Calculated properties

HSE gives trigonal Cl8 Co2 Cs3 Rb1 (P-3m1) a largest absolute integrated magnetization in any Co atomic sphere of 2.58 μ_B.
r²SCAN gives monoclinic Ca1 Cd1 O7 V2 (C2) an electron effective mass of 2.12 m0.
r²SCAN gives orthorhombic Ge1 La1 Pt1 (Imm2) a mean Bader charge on lanthanum atoms of 1.57 e, a mean Bader charge on platinum atoms of -1.25 e and a mean Bader charge on germanium atoms of -0.32 e.
r²SCAN predicts that monoclinic Cl3 La5 O10 Te2 (C2/m) has a hull distance of 0.0 meV/atom, a cohesive energy of 5.74 eV per atom, a density ρ of 5.24 g cm⁻³ and a formation energy with SOC of -2.906 eV per atom.
r2SCAN+rVV10 shifted to the HSE06 gap predicts that triclinic C8H10N2O7S (P-1) has a direct-transition absorption onset at α = 1 × 10⁴ cm⁻¹ of 4.17 eV, a computed onset–gap separation (E_onset − E_gap) of 0.00 eV, a direct-transition absorption onset at α = 10 × 10⁴ cm⁻¹ of 4.22 eV, an α at 589 nm (direct transitions only) of 0.00 per μm and an ideal solar conversion efficiency of a 0.5 micron thick PV cell without phonon-assisted absorption of 0.0 %.
r²SCAN predicts that tetragonal Ag1 Al3 Y1 (I-4m2) has an incompressibility of 85 GPa.
HSE predicts that Se replacing P (Se_{P}) in In1 P1 (remark: shallow levels aren't counted) has an only thermodynamically stable charge state of 1 e.
r2SCAN+U gives trigonal As2 O8 Tl1 U1 (P-3m1) a magnetisation μ0M of 0.053 T.
r2SCAN+rVV10 gives TmOI (001) on top of Sr3V2O8 (01-12) a work of interfacial separation of 0.289 J m⁻², a shortest interatomic distance across the interface of 3.23 angstrom and an interface dipole of -0.0862 eV.
r2SCAN with HSE06 band edges gives Zr replacing Sc (Zr_{Sc}) in zircon-type ScPO4 (in the growth that favours it most) (remark: further charges may be stable) a midgap formation energy of -0.61 eV.
r2SCAN+U gives pyrophanite (MnTiO3) (R-3) (remark: without LO-TO splitting) a highest-frequency Γ mode without LO–TO splitting of 676 1/cm. Experiment gives MnTiO3 (R-3) a highest zone-centre phonon of 684 cm⁻¹ (ilmenite, ceramic, 300 K, Raman spectroscopy).
r²SCAN predicts that tetragonal Ba1 Cl1 F2 Na1 (P4mm) has a hull distance of 72 meV/atom, a cohesive energy of 4.52 eV per atom and a density ρ of 3.38 g cm⁻³.